IrOsEuSi2 [I-4m2] was studied in DFT-r2SCAN, where its magnetisation μ_0M equals 0.92 T and its spin polarisation at the Fermi level equals 39 %.

silica [P6_322] (under +3.38% shear between [11-20] and [1-100]) was studied in QSGW, where its calculated lowest direct band-gap energy E_dir equals 10.32 eV. Measurements on unstrained SiO2 (P42/mnm) find an optical gap of 8.75 eV (single crystal, 290 K, optical absorption threshold).

Within r2SCAN+rVV10, KCs2Cl3 [P-3m1] is found to have a ΔH_f of -2.29 eV per atom.

GaBa3N3 [P6_3/m] (T/K = 300) was studied in DFT-r2SCAN, where its lattice thermal conductivity κ_L equals 2.3 W/(m·K), its monoisotopic lattice thermal conductivity equals 2.3 W/(m·K), its κ_L at 100 nm grain size equals 1.7 W/(m·K), its lattice thermal diffusivity α_L equals 1.5 mm²/s, its isochoric volumetric heat capacity equals 1.60 MJ/(m³ K) and its heat-capacity-weighted anharmonic linewidth-to-frequency ratio in percent equals 3.2.

Within DFT-r2SCAN, a defect pair of sodium replacing zinc and sulfur replacing oxygen (NaZn–SO) in zinc oxide (remark: Na_Zn–S_O(+5) can rearrange into a lower defect; the host may rearrange around Na_Zn–S_O(+5); Na_Zn–S_O(+5) may not be converged) is found to have a trap level E_t − E_v (5+/3+) of -0.37 eV.

Within DFT-r2SCAN, Ga12CuY3 [P4/mmm] is found to have a ΔH_f of -0.37 eV per atom.

Within r2SCAN+rVV10, MgBa2S2Br2 [I4/mmm] is found to have a volume per atom of 28.9 Å³ per atom.

Within DFT-r2SCAN, half-Heusler lithium zinc phosphide is found to have an electron Fröhlich coupling constant of 0.446, an electron polaron binding energy E_p of 20 meV, an electron polaron effective mass of 0.35 m₀, a hole Fröhlich parameter α_h of 0.510, a polaron binding energy E_p (holes) of 23 meV and a polaronic hole mass of 0.45 m₀.

Li2NaSb [R3m] was studied in PBEsol+D3, where its calculated band-gap energy equals 0.54 eV.

AuAgScCa [P4mm] was studied in DFT-r2SCAN, where its real dielectric function ε_1(633 nm) equals -5.8 and its absorptive part ε_2 of the complex permittivity for 633 nm light equals 8.9.

Within r2SCAN+rVV10, C11H9N3 [P-1] is found to have a volume per atom of 9.5 Å³ per atom. As measured, it has a volume of 10.06 Å³/atom (150 K, diffraction).

Within DFT-r2SCAN, Sc5CP2 [Pbam] is found to have a modulus of rigidity (G) of 69.5 GPa, an E of 170 GPa, a negative ratio of transverse to axial strain of 0.22, a ρ of 3.63 g/cm3, a bulk modulus B of 98.2 GPa and an elastic anisotropy index Aᵁ of 0.82.

MnNaK2Cl6 [I4/m] was studied in r2SCAN + SOC, where its manganese orbital moment m_orb for S ∥ c equals -0.009 μB.

Within PBEsol + SOC, CoTa4P [P4/mcc] is found to have a maximum phonon energy of 47 meV.

Within HISS, SnPtRuSc [I-4m2] is found to have a density of electronic states g(E) within roughly 0.2 eV on either side of the Fermi level of 0.199 states/eV per atom and a mean Fermi velocity ⟨v_F⟩ of 9.965 10⁵ m/s.

HfNbC [Pmn21] was studied in PET-OMat-S (machine-learned potential), where its ΔH_f equals -0.59 eV per atom.

Within r2SCAN+U, FeNa2F5 [C2/c] is found to have an energy distance to the next-lowest conduction band with the same spin orientation of 0.02 eV, a hole DOS mass m_dh of 30 m₀, a N_v at 300 K of 4e+21 per cm³ and an energy offset ΔE to the next same-spin valence band of 0.79 eV.

Within r2SCAN+rVV10, W(110) in contact with Sn-terminated Ti2SnC(0001) is found to have an interface separation energy of 3.52 J m⁻², an adhesion work (no more than twice the surface energy of the metal) of 3.52 J m⁻², a wetting angle θ of 95.8 degrees and an equilibrium interface separation d_eq of 2.36 Å.

Cr2FeCuO7 [P1] was studied in r2SCAN+U shifted to the HSE06 gap, where its calculated absorption edge offset above E_g equals 0.21 eV, its absorption threshold for vertical transitions at α = 10 μm⁻¹ equals 2.05 eV, its α at 589 nm (direct transitions only) equals 17 per μm and its ideal solar conversion efficiency of a 0.5 micron thick PV cell without phonon-assisted absorption equals 20.1 %.

CuAlTeS [Cc] was studied in r2SCAN + SOC, where its SOC-induced valence-band spin splitting equals 4 meV, its VB spin-splitting coefficient α equals 0.22 eV Å, its spin splitting of the conduction band equals 3 meV and its conduction-band spin-splitting coefficient α equals 0.27 eV Å.

Mn2CuO5 [Cc] was studied in r2SCAN+U, where its volume dependence of the magnetic moment, ∂ln m/∂ln V equals 0.80 and its bulk modulus B equals 188 GPa.

Ag on Zn's site in ZnInGaO4 [R3m] was studied in DFT-HSE06, where its trap level E_t − E_v (2+/+) equals 0.01 eV, its trap depth E_c − E_t (2+/+) equals 3.02 eV, its trap level E_t − E_v (+/0) equals 0.98 eV, its trap depth E_c − E_t (+/0) equals 2.05 eV, its trap level E_t − E_v (0/-) equals 2.13 eV and its trap depth E_c − E_t (0/-) equals 0.90 eV.

BaInF5 [Immm] was studied in DFT-r2SCAN, where its bulk-to-shear modulus ratio equals 3.18, its longitudinal wave velocity equals 4.46 km s⁻¹, its sound velocity v_T (shear mode) equals 2.10 km s⁻¹, its mean sound speed equals 2.36 km s⁻¹, its Debye temperature equals 259 K and its minimum phonon thermal conductivity equals 0.65 W/(m·K).

Na3AlS3O12 [R-3] was studied in DFT-r2SCAN, where its volume per atom equals 11.9 Å³ per atom.